1. beta-Cs₂SO₄: RPBE lattice constant a 9.018 Å, lattice constant b 6.451 Å, lattice constant c 11.570 Å [measured: a = 8.239, b = 6.256, c = 10.937 Å (diffraction, on the paper's own axes)]
2. GaAlRh₂ (space group Fm-3m), 1/1 SL: DFT-HSE06 density of states within about 0.4 eV of the Fermi level 0.243 states/eV per atom
3. AuAs2 (space group C2/c): DFT-r2SCAN calculated band gap 0.00 eV
4. SnAl₂As₂ (space group R3m): r²SCAN+rVV10 volume 24.3 Å³ per atom
5. SnY₂S (space group R3m): DFT-r2SCAN colour CIELAB (L*) 80, colour CIELAB (a*) -2, colour CIELAB (b*) 10, colour CIELAB (C*) 10
6. monolayer ZrSe2 on Pt(111): r²SCAN+rVV10 (remark: the sheet didn't stay whole) unrelaxed work of separation 1.374 J/m², spacing 2.414 Å, work function of the contact 5.832 eV, change of vacuum level on adding the sheet -0.710 eV
7. PbBa₂B₆O₁₂ (space group R-3c), absolute temperature 300 K: DFT-r2SCAN frequency below which heat is carried in 100 nm grains (50%) 42 cm-1
8. Mg₂BaSb₂ (space group P-3m1), Hᵢ, optimal growth conditions for forming the defect: r²SCAN+rVV10 with HSE06 band edges formation energy with Fermi level in mid gap 1.28 eV
9. Mn2Co4Zn2C (space group I4/mmm): r²SCAN+SOC orbital moments (spins along c, Co) 0.047 μB, orbital moments (spins along c, C) -0.002 μB, orbital moments (spins along a, Co) 0.071 μB, orbital moments (spins along a, C) -0.001 μB
10. AgTeS (space group P1): r²SCAN+rVV10 energy above hull 98 meV/atom, cohesive energy 2.89 eV/atom, density 6.13 g/cm³, formation energy with spin-orbit coupling 0.032 eV/atom
11. Al₃Cu₇Ru₂ (space group I-4m2), (001) in-plane biaxial strain of +1%: DFT-r2SCAN density of states within about 0.4 eV of the Fermi level 0.382 states/eV per atom, spin polarisation near the Fermi level -11.44 %, largest spin moment on one atom 0.686 μB, energy relative to the unstrained cell 0.539 meV/atom, mean in-plane stress, positive in tension 0.763 GPa
12. interface of InAs with Al₀.₃₁₂₅Ga₀.₆₈₇₅As₀.₀₆₂₅Sb₀.₉₃₇₅, strained to InAs (110): HSE06+SOC electron barrier from the first layer into the second 1.15 eV, hole barrier from the first layer into the second -0.466 eV, calculated first layer's gap 0.300 eV, calculated second layer's gap 0.979 eV
13. Zr3NbN3 (space group Cmcm): DFT-r2SCAN volume 13.3 Å³ per atom
14. GaFeN₂ (space group P3m1): DFT-r2SCAN calculated band gap 1.23 eV
15. CoIn2TeO8 (space group Cmmm), at 600 K: r²SCAN+U frequency below which heat is carried in 100 nm grains (50%) 96 cm-1, frequency below which heat is carried in 100 nm grains (90%) 299 cm-1
16. Ni8ZnSn2 (space group Immm): DFT-r2SCAN states at the Fermi level per eV per atom of its element (Ni 3d) 1.01, states at the Fermi level per eV per atom of its element (Zn 3d) 0.014, states at the Fermi level per eV per atom of its element (Sn 5s) 0.054, states at the Fermi level per eV per atom of its element (Sn 5p) 0.29
17. ZnSiAsP (space group Cc), As on P's site, in the growth that favours it most: r²SCAN with HSE06 band edges formation energy with Fermi level at valence band top (charge 0) 0.06 eV
18. SnBi3 (space group R-3m): r²SCAN+rVV10 interband ε2 (0.5 eV) 103, interband ε2 (0.75 eV) 83, interband ε2 (1 eV) 64, interband ε2 (1.25 eV) 61, interband ε2 (1.5 eV) 62, interband ε2 (2 eV) 30
19. glassy AsSeS (atomic ratio As:Se:S = 33:28:39): r²SCAN+rVV10 (remark: a learned potential made the glass) density 3.519 g/cm³, Young's modulus 13.095 GPa, mean coordination 2.333, mean bond length 2.318 Å, formation energy -0.029 eV/atom
20. Al₂Ga₃N₅ (space group P3m1): DFT-r2SCAN calculated band gap 0.73 eV [measured: Al0.4Ga0.6N (alloy, wurtzite, P63mc): band gap = 4.22 eV (film, 295 K, optical transmission)]
21. IrLi₂F₆ (space group P4₂/mnm): DFT-HSE06 calculated least direct gap 2.05 eV
22. C₈H₁₈Cl₂N₆O₄Pt (space group P-1): r²SCAN+rVV10 mean electron mass 30.00 electron masses
23. P63/mmc Zr(10-10) on P-3m1 MgAl2C2(10-11): r²SCAN+rVV10 with HSE06 band edges (remark: this method failed a lab check: a barrier's change between two metals on one substrate) electron barrier 1.29 eV, hole barrier 1.24 eV
24. PtTiO4 (space group Cmmm), temperature: 300: Boltzmann equation in the hybrid HSE06 mean lattice thermal conductivity at 300 K by the Boltzmann equation in HSE06 22.67 W/(m K), lattice thermal conductivity in its worst direction at 300 K by the Boltzmann equation in HSE06 12.26 W/(m K), ratio of the best direction's lattice thermal conductivity to the worst's at 300 K by the Boltzmann equation in HSE06 3.42, mean width of the phonons, as a share of their frequency, at 300 K by the Boltzmann equation in HSE06 3.18 %, share of the lattice thermal conductivity that is tunnelling between modes at 300 K by the Boltzmann equation in HSE06 2.04 %
25. CeKTe₄ (space group P4/nbm): r²SCAN+rVV10 mean Bader basin volume (K) 22.3 Å³, mean Bader basin volume (Ce) 22.0 Å³, mean Bader basin volume (Te) 41.4 Å³
26. ZnHg₂S₃ (space group P3m1): r²SCAN+SOC (remark: The undoped crystal's own electrons and holes change the coefficient by 10 μV/K or more up to 10¹⁹ per cm³ at 600 K and up to 10¹⁹ at 900 K, and the second set's often at heavier doping and lower temperature too. Those values, of which some even have their sign reversed, hang on the gap, and on giving electrons and holes the same relaxation time. r2SCAN usually makes a gap too narrow. HSE06 gives these bands a gap of 0.97 eV) undoped conductivity over relaxation time (300 K) 0.0019 ×10¹⁸ per Ω m s, undoped conductivity over relaxation time (600 K) 0.15 ×10¹⁸ per Ω m s, undoped conductivity over relaxation time (900 K) 0.73 ×10¹⁸ per Ω m s
27. PtCoO₂/α-Ga₂O₃(0001) Schottky contact: DFT-r2SCAN interface energy 0.16 J/m²
28. Pt₃SnSe₈ (space group C2/m): r²SCAN+rVV10 calculated band gap 0.32 eV
29. B-Ta₂O₅: DFT-r2SCAN shortest distance from O to its first shell of neighbours 1.837 Å, longest distance from O to its first shell of neighbours 2.154 Å
30. MoBaON₂ (space group C222₁), conduction electrons: HSE06+SOC Seebeck coefficient at 300 K (doping 1e+18 per cm³) -510 μV/K, Seebeck coefficient at 300 K (doping 1e+19 per cm³) -313 μV/K, Seebeck coefficient at 300 K (doping 1e+20 per cm³) -133 μV/K, Seebeck coefficient at 300 K (doping 1e+21 per cm³) -36 μV/K
31. GaRu₅Ge₄ (space group P4/mmm): DFT-r2SCAN (remark: metallic, and in good metals electrons carry most of the heat) bulk over shear modulus 3.52, longitudinal sound speed 5.50 km/s, transverse sound speed 2.49 km/s, mean sound speed 2.81 km/s, Debye temperature 351 K, minimum lattice thermal conductivity 1.0 W/(m K)
32. MoTiC (space group R3m): HISS density of states within about 0.4 eV of the Fermi level 0.446 states/eV per atom